r2SCAN+rVV10 predicts that Cs2RbLuCl6 in No. 225 has a highest NQR transition frequency for Cl of 2.57 MHz.

MS2 gives LaMg2Si2 in No. 164 a volume per atom of 24.4 A^3/atom.

DFT-r2SCAN predicts that wurtzite-derived Mg2SbN3 has a largest linear electro-optic coefficient of 1.96 pm/V, a maximum electro-optic figure of merit n³r of 23.8 pm/V and a maximum electro-optic figure of merit n³r/ε (ε along the field) of 2.30 pm/V.

DFT-r2SCAN gives Sr3Ir4Sn4 in I-43m a 450 nm reflectance of 40 %, a 550 nm reflectance of 44 %, a 633 nm reflectance of 41 % and a 650 nm reflectance of 40 %.

DFT-r2SCAN predicts that Ta2O5 in No. 12 has an elastic tensor component C11 of 365 GPa, an elastic tensor component C12 of 195 GPa, an elastic tensor component C13 of 127 GPa, an elastic tensor component C22 of 373 GPa, an elastic tensor component C23 of 93.7 GPa and an elastic tensor component C33 of 378 GPa.

DFT-r2SCAN gives CaNi4SbAs2 in P4/mmm a CIE L* of 73, an a* value of 2, a b* coordinate in CIELAB colour space of 4 and a colour coordinate C* (CIELAB) of 5.

HSEsol predicts that TaW2Ti in No. 44 has an electronic density of states near the Fermi level (within about 0.2 eV) of 0.684 states/eV per atom and a mean Fermi speed of 5.098 10⁵ m/s.

DFT-r2SCAN predicts that Y3Rh4Sn4 in No. 71 has a real dielectric function ε1(633 nm) of -1.3 and an imaginary part of the relative permittivity at 633 nm of 14.

DFT-r2SCAN gives RbAs2F7 in No. 1 an electron effective mass of 3.00 m₀.

r2SCAN + spin-orbit coupling predicts that BaSrVF6 in No. 163 has a V orbital magnetic moment (spin quantization axis along c) of -0.026 Bohr magnetons and an orbital moment μL of V with magnetisation parallel to [1 −1 0] of -0.026 Bohr magnetons.

DFT-r2SCAN predicts that K2CaP2O7 in P21/c has a volume per atom of 14.6 A^3/atom. Measurements on K2CaP2O7 (P21/c) find a volume of 14.64 Å³/atom (293 K, diffraction).

r2SCAN+rVV10 with HSE06 band edges predicts that O on Te's site in Te in R-3 (remark: further charges may be stable) has a (0/2-) charge transition level above the VBM of 0.56 eV and a (0/2-) charge transition level below the CBM of 0.33 eV.

DFT-r2SCAN gives Na2BeF4 in No. 14 a Pugh ratio (K/G) of 2.19, a longitudinal wave velocity of 5.12 km s⁻¹, a transverse sound velocity of 2.73 km s⁻¹, an average elastic wave velocity vm of 3.05 km s⁻¹, a Debye temperature (ΘD) of 396 K and a minimum lattice thermal conductivity of 1.1 W/m-K.

r2SCAN+rVV10 gives a film of cubic PbS (100) on cubic AlAs (110) an interfacial work of separation of 0.62 J m-2, a shortest interatomic distance across the interface of 2.29 Å and a dipole-induced potential shift at the interface of -1.52 eV.

DFT-HSE06 predicts that Li6WP4 in P63mc has a calculated band-gap energy of 1.75 eV.

DFT-r2SCAN gives CsLiCa2Tc2O10 in No. 129 a Wulff-averaged surface energy of 0.18 J m-2, a percentage area of the main crystallographic form in the equilibrium habit of 63 %, a flatness of the crystal's equilibrium form of 4.47, a degree of elongation of the equilibrium particle shape of 1 and a formation energy ΔEf for a 5 nm crystallite of -2.109 eV per atom.